Simulation summary

With DFT-r2SCAN, we obtain for La₂Au₁₂Si₇ (P3̄) a ⟨V_Bader⟩(La) of 21.2 Å³, a ⟨V_Bader⟩(Au) of 21.2 Å³ and a ⟨V_Bader⟩(Si) of 13.1 Å³.
With r2SCAN+rVV10, we obtain for Cs₃HTe (Pm3̄m) an enthalpy of formation of -0.90 eV/atom.
With DFT-r2SCAN, we obtain for LaNi₃In₆ (Pmmn) a net magnetization of 0.00 μ_B/atom.
With DFT-HSE06, we obtain for aluminum at the silicon position complexed with the hydrogen interstitial (Al_{Si}–Hᵢ) in zircon (ZrSiO₄) a (0/+1) charge transition level above the VBM of 0.25 eV, a (0/+1) charge transition level below the CBM of 6.20 eV, a (−2/0) charge transition level above the VBM of 5.19 eV and a (−2/0) charge transition level below the CBM of 1.26 eV.
With DFT-r2SCAN, we obtain for Sc₃MgC (Pm3̄m) an unscreened intraband plasma energy of 2.06 eV, a lowest plasmon energy ħω_pl of 7.47 eV, a solar absorptance α_s (opaque) of 54 %, a visible light transmittance of a 10 nm film of 23 % and a mean imaginary part of the interband dielectric function from 800 to 2500 nm of 14.
With DFT-r2SCAN, we obtain for RbWSbO6 (Ima2) (temperature: 300) a largest principal value of the r2SCAN BTE lattice thermal conductivity tensor at room temperature of 2.43 W m-1 K-1, an isotope-pure κ_ph at room temperature, averaged over directions (BTE, r2SCAN) of 2.06 W m-1 K-1, a proportion of heat-carrying phonon scattering due to four-phonon interactions in an r2SCAN BTE calculation at room temperature of 16.0 %, a phonon mean free path at 50% cumulative lattice thermal conductivity at room temperature (BTE, r2SCAN) of 3.5 nm, a κ_lat along the a axis at room temperature from the phonon Boltzmann equation in r2SCAN of 2.43 W m-1 K-1 and a phonon thermal conductivity along b at room temperature from r²SCAN Boltzmann transport calculations of 1.86 W m-1 K-1.
With DFT-r2SCAN, we obtain for La₄RhPt (P2₁/m) an absorption cross section per particle volume (C_abs/V) for a small sphere immersed in water, 400 to 700 nm of 22 μm²/μm³ and an absorption cross section per particle volume (C_abs/V) for a small sphere immersed in water, 700 to 1350 nm of 5.2 μm²/μm³.
With r2SCAN+rVV10, we obtain for Sr (111)/SrHfO₃ (001) (remark: this method failed a lab check: a work of adhesion's change between two substrates) a W_sep of 0.91 J m⁻² and a contact angle θ of 0 °.
Calculations on Li₂Ti₂CoIrSi₂ (I4̄2d) (temperature: 900, bands: hse06, carriers: holes, doping: 19) with perturbation theory (r2SCAN) yield an AMSET input high-frequency relative permittivity of 18.3.
With DFT-PBEsol, we obtain for wurtzite ZnTe (P63mc) (+2.4% biaxial strain in the (10-10) plane) (remark: doubtful) a direction-averaged optical dielectric constant of 8.908 and a directionally averaged long-wavelength refractive index of 2.985. Measurements on unstrained ZnTe (sphalerite, F-43m) find an electronic permittivity of 7.28. Measurements on unstrained ZnTe (zincblende, F-43m) find a refractive index of 3.06 (single crystal, at 589 nm, 298 K).
Calculations on holes in TeF4 (P212121) with HSE06+SOC yield a thermopower at 900 K for a doping level of 1e+18 cm⁻³ of 776 μV/K, a thermopower at 900 K for a doping level of 1e+19 cm⁻³ of 577 μV/K, a thermopower at 900 K for a doping level of 1e+20 cm⁻³ of 379 μV/K and a thermopower at 900 K for a doping level of 1e+21 cm⁻³ of 186 μV/K.
Calculations on (NH₄)₄P₂O₇ (C2/c) with r2SCAN+rVV10 yield an O 2p orbital occupancy per atom of 5.1 and an occupied O 2p band center relative to the valence band maximum of -2.27 eV.
Calculations on CaFe₄C₃ (P4/mmm) with DFT-r2SCAN yield a maximum local moment m_max of 2.00 μ_B, a magnetization of 0.00 T, a modulus of the electron spin polarization P(E_F) of 0.00 % and a ferromagnetic stabilization energy relative to the lowest competing magnetic order of -72 meV per magnetic atom.
With DFT-r2SCAN, we obtain for CrRh₈ (I4/mmm) a ρλ along the worst axis of 5.59 ×10⁻¹⁶ Ω m² and a spin polarization P of the electric current of 40 %.
With DFT-r2SCAN, we obtain for a neutral vacant nitrogen site (Va_{N}) in Mn₃ZnN antiperovskite (N-rich growth conditions) a formation energy of 2.00 eV.
Calculations on BaMn(SeO4)2 (R-3) (at 600 K) with r2SCAN+U yield a phonon thermal conductivity (κ_ph) of 1.1 W m-1 K-1, an isotopically pure κ_ph of 1.1 W m-1 K-1, a lattice contribution to the thermal conductivity with 100 nm grains of 1.1 W m-1 K-1, a lattice thermal diffusivity α_L of 0.42 mm²/s, a constant-volume volumetric heat capacity ρc_v of 2.65 MJ/(m³ K) and a heat-capacity-weighted anharmonic phonon linewidth as a percentage of frequency of 7.5.
With DFT-HSE06, we obtain for the (110) surface plane of VIrGe (F4̄3m) (VIrGe termination above VIrGe, from the bulk band edges) a conduction band minimum below the vacuum level of 3.52 eV.
With DFT-r2SCAN, we obtain for Pd₃Cu₂Ag₃ (Immm) a ρλ along the worst axis of 17.5 ×10⁻¹⁶ Ω m².
With r2SCAN+SOC, we obtain for Rb2AgGdCl6 (Fm-3m) an orbital magnetic moment of gadolinium with spins along the a axis of 0.014 μ_B.
With r2SCAN+U, we obtain for AlW₂MoO₈ (P2/c) a density-of-states mass of conduction electrons of 4.1 m0, an effective conduction band density of states (300 K) of 2.1e+20 cm^-3, an energy distance to the next-lowest conduction band with the same spin orientation of 0.00 eV, a hole mass of 11 m0, a valence band DOS mass of 11 m0 and an effective density of states in the valence band at room temperature of 9.2e+20 cm^-3.
With r2SCAN and r2SCAN+rVV10, we obtain for Ba₅SeS₄ (Immm) an ion-clamped dielectric constant of 4.49, a phonon contribution to the static permittivity of 8.13, a refraction index of 2.12, a refractive index anisotropy (Δn) of 0.000, a reflectance in the transparent region below the gap of 0.129 and an α_el of 42.8 Å³ per formula unit.
With DFT-r2SCAN, we obtain for dizirconium carbide (Zr₂C) (R3̄m) an average volume per atom of 17.3 Å³/atom.
Calculations on tungsten(IV) selenide (WSe₂) (P6̄m2) with r2SCAN+rVV10 yield a density-of-states mass of conduction electrons of 1.8 m0, an effective conduction band density of states (300 K) of 6e+19 cm^-3, an energy separation to the next conduction band of 0.16 eV, a hole mass of 1.0 m0, a valence band DOS mass of 0.95 m0 and an effective density of states in the valence band at room temperature of 2.3e+19 cm^-3. Experimentally, WSe2 (monolayer, P63/mmc) has a hole mass of 0.45 m_e (monolayer, temperature dependence of Shubnikov-de Haas oscillation amplitude).
With DFT-r2SCAN, we obtain for Y2Cu4Ga3Si (P-4m2) a mean Bader effective charge Q_B of Y of 1.72 e, a mean Bader effective charge Q_B of Cu of -0.58 e, a mean Bader effective charge Q_B of Ga of -0.27 e and a mean Bader effective charge Q_B of Si of -0.33 e.